TiCu3Al2 (P4/mmm) by HSE06 (remark: without LO-TO splitting) -> highest optical phonon frequency at Γ 285 cm^-1
B1 TaC, +3% [111] uniaxial strain by LDA (remark: without LO-TO splitting) -> highest optical phonon frequency at Γ 559 cm^-1
InPb (P4/mmm) by AM05 (remark: without LO-TO splitting) -> highest optical phonon frequency at Γ 89 cm^-1
Fr2PdH6 (Fm-3m), under 1 GPa pressure by PBEsol (remark: without LO-TO splitting) -> highest optical phonon frequency at Γ 1955 cm^-1
LaAgMgCd4 (P4/mmm) by PET-OMAD-S (machine-learned potential) (remark: without LO-TO splitting) -> highest optical phonon frequency at Γ 183 cm^-1
Hf4CN (Cmmm) by r2SCAN (remark: without LO-TO splitting) -> highest optical phonon frequency at Γ 631 cm^-1
CHKN2 (P2_12_12_1) by r2SCAN+rVV10 (remark: without LO-TO splitting) -> highest optical phonon frequency at Γ 3309 cm^-1
In3GaSe2S2 (R3m), at 6 GPa by PET-OMat-S+D3(BJ) (machine-learned potential) (remark: without LO-TO splitting) -> highest optical phonon frequency at Γ 317 cm^-1
4H hexagonal Ag, +2.4% strain along [11-20], no Poisson relaxation by PBEsol (remark: without LO-TO splitting) -> highest optical phonon frequency at Γ 172 cm^-1
B4PAs2Sb (R3m), +1% biaxial strain parallel to (11-20) by PBEsol (remark: without LO-TO splitting) -> highest optical phonon frequency at Γ 761 cm^-1
CdSnSeO6 (P312) by PBEsol (remark: without LO-TO splitting) -> highest optical phonon frequency at Γ 650 cm^-1
CdO (Fm-3m) by PBEsol (remark: without LO-TO splitting) -> highest optical phonon frequency at Γ 253 cm^-1 [observed: highest zone-centre phonon 262 cm⁻¹ (rocksalt, infrared measurements)]
LaRu2BGe2 (P4/mmm) by PBEsol (remark: without LO-TO splitting) -> highest optical phonon frequency at Γ 551 cm^-1
Nb4VMo (P-3m1) by MACE-MPA-0 (machine-learned potential) (remark: without LO-TO splitting) -> highest optical phonon frequency at Γ 227 cm^-1
C20H14F4O4 (P-1) by CHGNet 0.3.0+D3(BJ) (machine-learned potential) (remark: doubtful: it relaxed to a cell whose proportions differ from the given one's by over 8%; without LO-TO splitting) -> highest optical phonon frequency at Γ 3356 cm^-1
WAlO4 (Cmmm), +1% biaxial strain parallel to (001) by PBEsol (remark: without LO-TO splitting) -> highest optical phonon frequency at Γ 844 cm^-1
CdZn7S5Se3 (P3m1) by PBEsol (remark: without LO-TO splitting) -> highest optical phonon frequency at Γ 338 cm^-1
SrSiO3 (P-1) by r2SCAN (remark: without LO-TO splitting) -> highest optical phonon frequency at Γ 1037 cm^-1
CB4Cl6O (R3m) by PET-OMat-S+D3(BJ) (machine-learned potential) (remark: without LO-TO splitting) -> highest optical phonon frequency at Γ 2135 cm^-1
Ti2S (P6_3/mmc) by HSE06 (remark: without LO-TO splitting) -> highest optical phonon frequency at Γ 372 cm^-1
HfZr4 (I4/m) by HSEsol (remark: without LO-TO splitting) -> highest optical phonon frequency at Γ 154 cm^-1
LuBiO2S (P3m1) by PET-OMAD-S (machine-learned potential) (remark: without LO-TO splitting) -> highest optical phonon frequency at Γ 403 cm^-1
InAlPSb (P2221) by PET-MAD-S 1.6 (machine-learned potential) (remark: without LO-TO splitting) -> highest optical phonon frequency at Γ 367 cm^-1
Cu2GeS2Se (Imm2), -1% biaxial strain parallel to (001) by r2SCAN (remark: without LO-TO splitting) -> highest optical phonon frequency at Γ 392 cm^-1
wurtsalt ZnZrN2 (P3m1) by r2SCAN (remark: without LO-TO splitting) -> highest optical phonon frequency at Γ 688 cm^-1
LaPdBi (F-43m) by r2SCAN+rVV10 (remark: without LO-TO splitting) -> highest optical phonon frequency at Γ 130 cm^-1
La2Au4Zn2GaSn (C222) by PBEsol (remark: without LO-TO splitting) -> highest optical phonon frequency at Γ 193 cm^-1
ZrMoSi2C4 (P3m1) by MACE-MPA-0 (machine-learned potential) (remark: doubtful: it relaxed to a cell whose proportions differ from the given one's by over 8%; without LO-TO splitting) -> highest optical phonon frequency at Γ 697 cm^-1
SrCaSn2O6 (P4/mmm) by PBEsol (remark: without LO-TO splitting) -> highest optical phonon frequency at Γ 810 cm^-1
YInO3 (Pnma), +1.5% biaxial strain in the (001) plane by PBEsol (remark: without LO-TO splitting) -> highest optical phonon frequency at Γ 601 cm^-1 [observed: unstrained YInO3 (P63cm): highest zone-centre phonon 611 cm⁻¹ (powder, 295 K, Raman)]
HoTa3O9 (P2_1/m) by r2SCANh (remark: without LO-TO splitting) -> highest optical phonon frequency at Γ 976 cm^-1
SrZnYTaO6 (F-43m) by SevenNet-0 (machine-learned potential) (remark: without LO-TO splitting) -> highest optical phonon frequency at Γ 840 cm^-1